Computed values

With r2SCAN meta-GGA, we obtain for Ni7Ir2Cu2 (P-1) an EFG tensor eigenvalue V_zz for Cu of -0.52 ×10²¹ V/m², an EFG asymmetry (Cu) of 0.73, a Cu quadrupolar coupling magnitude of 2.77 MHz and a highest zero-field quadrupole resonance frequency of the Cu nuclei of 1.50 MHz.
Calculations on K2O7Zn6 (P42/mnm, no. 136) with r2SCANh yield a calculated E_g of 2.30 eV.
With PET-OMat-S+D3(BJ) (machine-learned potential), we obtain for Hg2InKSe4 (I222, no. 23) a bulk modulus of 21 GPa.
With HSE06+D3, we obtain for AgC6F5 (Cmcm, no. 63) (+1.12% shear, axes [001] and [100]) an avg. NN distance r_NN of 1.415 Å, a minimum first-shell coordination distance d_min of F of 1.330 Å and a distance from F to its farthest first-shell neighbor of 1.345 Å.
As measured, ICl (P21/c) has a volume of 35.72 Å³/atom (diffraction). Calculations on ICl (P21/c) with BEEF-vdW yield a cell volume per atom of 41.8 Å³ per atom.
With GGA-PBEsol, we obtain for BeMn2 (I4/mcm, no. 140) a bulk modulus of 255 GPa.
With r2SCAN+rVV10, we obtain for amorphous As39Se55S6 (remark: a learned potential made the glass; this method failed its lab check; its conductivities tend to be low) a κ at room temperature in the Allen-Feldman model of 0.155 W/m·K and a thermal diffusivity at room temperature of 0.114 mm²/s.
With optB88-vdW, we obtain for MnV2 (I4/mmm, no. 139) (biaxially strained by -1.5% in the (110) plane) a cell volume per atom of 12.0 Å³ per atom.
Calculations on TmNiGa4 (Cmcm) with r2SCAN meta-GGA yield a C44 of 46.9 GPa, a C55 of 71.6 GPa and a C66 of 50.3 GPa.
Calculations on Co2LaSb2 (P4/nmm, no. 129) with r2SCAN meta-GGA yield a spin contribution to the total magnetic moment with SOC of 0.94 μB per formula unit.
Calculations on ScHfN (P3m1) with r2SCAN-L yield a DOS within ~0.2 eV of E_F of 0.722 states/eV per atom and an average Fermi velocity of 2.756 10⁵ m/s.
With MACE-MPA-0+D3(BJ) (machine-learned potential), we obtain for K4PdP2S8 (P-1) a lowest zone-centre optic mode frequency (negative when imaginary) of 39.71 cm⁻¹.